## PbSe<sub>2</sub>Ta [P-6m2, no. 187]
HSE06 hybrid DFT results
Debye temperature θ<sub>D</sub>: 189 K
measured: Debye temperature = 161 K (from the low-temperature heat capacity, on a single crystal)